Experimental results

formula & method & conventional cell volume [Å³] \\
\hline
LaRh6Ge4 (P-6m2, Z = 1, X-ray diffraction) & experiment & 172 \\
CeZn (CsCl type, Pm-3m, 2 atoms per cell, 298 K) & experiment & 50 \\
Tb2O3 (C2/m, Z = 6, diffraction) & experiment & 426 \\
CsCd13 (Fm-3c, 112 atoms per cell) & experiment & 2700 \\
KHF2 (I4/mcm, 16 atoms per cell, X-ray diffraction) & experiment & 218 \\
BiCu3Cr4O12 (Im-3, 40 atoms per cell) & experiment & 390 \\
Bi2Te2Se (R-3m, hexagonal axes, 15 atoms per cell, powder X-ray diffraction) & experiment & 475 \\
Zr4Ni2N (eta (filled Ti2Ni type), Fd-3m, Z = 16) & experiment & 1800 \\
LiCoPO4 (orthorhombic olivine, Pnma, Z = 4, Pnma setting, powder X-ray diffraction) & experiment & 285 \\
SrSn2As2 (R-3m, hexagonal axes, Z = 3, diffraction) & experiment & 409 \\
CsBSe3 (P21/c, 20 atoms per cell, diffraction) & experiment & 571 \\
AgCuVO4 (orthorhombic, Pnma, Z = 4, 300 K, Pnma setting, single crystal X-ray diffraction) & experiment & 339 \\
SnTe (Fm-3m, 8 atoms per cell, diffraction) & experiment & 252 \\
HgZr3 (cubic, Pm-3n, Z = 2, X-ray diffraction) & experiment & 172 \\
ScRu6P4 (P-6m2, Z = 1, single crystal, single-crystal X-ray diffraction) & experiment & 150 \\
NbAl3 (D0_22, I4/mmm, Z = 4, face-centred tetragonal cell) & experiment & 253 \\
La2O3 (hexagonal, P-3m1, Z = 1) & experiment & 82 \\
TbB6 (CaB6 type, Pm-3m, Z = 1) & experiment & 69 \\
CaSnO3 (R-3, hexagonal axes, Z = 6, diffraction) & experiment & 399 \\
Ca3FeRhO6 (K4CdCl6 type, R-3c, hexagonal axes, Z = 6) & experiment & 788 \\
Mg3N2 (body-centred cubic, Ia-3, 80 atoms per cell) & experiment & 979 \\
OsO2 (rutile type, P42/mnm, 6 atoms per cell) & experiment & 65 \\
BN (wurtzite, P63mc, Z = 2, XRD) & experiment & 24 \\
C20H12FeN8Pd (P-1, 42 atoms per cell, 200 K, diffraction) & experiment & 468 \\